DFT results

| compound | symmetry | case | functional | result | expt. |
|---|---|---|---|---|---|
| FeN$_2$ (iron dinitride) | No. 58 | - | r2SCAN meta-GGA | hull distance 269 meV atom⁻¹; cohesion energy 4.58 eV/atom; N(E$_F$) 0.22 per eV per atom; bare electronic specific heat coefficient γ 1.53 mJ/(mol K²); ρ 5.77 g/cm^3 | - |
| MgRu$_2$Sn$_2$ | No. 127 | (100) face, 3.7 Å slab | PBEsol+DMFT | γ 12.615 mJ/(mol K²) | - |
| V3Mo4 | R-3 | - | r2SCAN meta-GGA | hull distance 6 meV atom⁻¹; cohesion energy 5.35 eV/atom; N(E$_F$) 0.56 per eV per atom; bare electronic specific heat coefficient γ 9.31 mJ/(mol K²); ρ 8.78 g/cm^3 | - |
| OSc$_3$Ti | No. 221 | at the lattice parameters of Sc$_3$SnO | PBEsol+DMFT | γ 30.730 mJ/(mol K²) | - |
| Cl$_6$KSb | No. 15 | - | r2SCAN+rVV10 | C$_V$,m at 50 K 72.0 J/(mol K); C$_V$,m at 100 K 128.0 J/(mol K); C$_V$,m at 200 K 172.8 J/(mol K); C$_V$,m at 298 K 186.4 J/(mol K); C$_V$,m at 600 K 196.0 J/(mol K); C$_V$,m at 1000 K 198.4 J/(mol K) | - |
| InRh$_2$Zn | No. 225 | - | PBEsol+DMFT | γ 3.564 mJ/(mol K²) | - |
| EuHgSn | P63mc | - | r2SCAN meta-GGA | C$_V$,m at 50 K 46.8 J/(mol K); C$_V$,m at 100 K 65.4 J/(mol K); C$_V$,m at 200 K 72.3 J/(mol K); C$_V$,m at 298 K 73.5 J/(mol K); C$_V$,m at 600 K 74.4 J/(mol K); C$_V$,m at 1000 K 74.7 J/(mol K) | - |
| PdY$_2$Zn | No. 123 | - | r2SCAN meta-GGA | hull distance 11 meV atom⁻¹; cohesion energy 4.10 eV/atom; N(E$_F$) 0.55 per eV per atom; bare electronic specific heat coefficient γ 5.20 mJ/(mol K²); ρ 6.60 g/cm^3 | - |
| OsScTcW | No. 216 | - | r2SCAN meta-GGA | hull distance 0.0 meV atom⁻¹; cohesion energy 6.93 eV/atom; N(E$_F$) 0.18 per eV per atom; bare electronic specific heat coefficient γ 1.72 mJ/(mol K²); ρ 13.8 g/cm^3; ΔE$_f$ with SOC -0.325 eV/atom | - |
| BiSr$_2$ | No. 139 | - | r2SCAN+rVV10 | volume V at T = 300 K 39.40 Å³/atom; density at 300 K 5.40 g/cm^3; static bulk modulus 28 GPa; K(T = 0 K) 27 GPa; K(T = 300 K) 26 GPa; constant-pressure heat capacity at 300 K 76.2 J/(mol K) | volume = 36.98 Å³/atom (diffraction), density = 5.75 g/cm³ (La2Sb type, X-ray diffraction) |
| NY$_5$ | No. 166 | - | r2SCAN meta-GGA | hull distance 69 meV atom⁻¹; cohesion energy 4.82 eV/atom; N(E$_F$) 0.70 per eV per atom; bare electronic specific heat coefficient γ 9.90 mJ/(mol K²); ρ 4.67 g/cm^3 | - |
| Al$_8$Rh | No. 139 | (110) face, 11.9 Å slab | PBEsol+DMFT | γ 11.457 mJ/(mol K²) | - |
| AgAu$_2$Mg$_3$Y$_3$ | No. 189 | - | r2SCAN meta-GGA | hull distance 0.0 meV atom⁻¹; cohesion energy 3.62 eV/atom; N(E$_F$) 0.74 per eV per atom; bare electronic specific heat coefficient γ 15.75 mJ/(mol K²); ρ 6.79 g/cm^3; ΔE$_f$ with SOC -0.616 eV/atom | - |
| AlFeRhTi | No. 216 | - | r2SCAN meta-GGA | C$_V$,m at 50 K 8.4 J/(mol K); C$_V$,m at 100 K 38.8 J/(mol K); C$_V$,m at 200 K 75.2 J/(mol K); C$_V$,m at 298 K 87.6 J/(mol K); C$_V$,m at 600 K 96.4 J/(mol K); C$_V$,m at 1000 K 98.4 J/(mol K) | - |
| W2MoVTe8 | P3m1 | - | PBEsol+DMFT | γ 20.66 mJ/(mol K²) | - |
| IrNiSi | No. 131 | - | PBEsol+DMFT | γ 2.838 mJ/(mol K²) | - |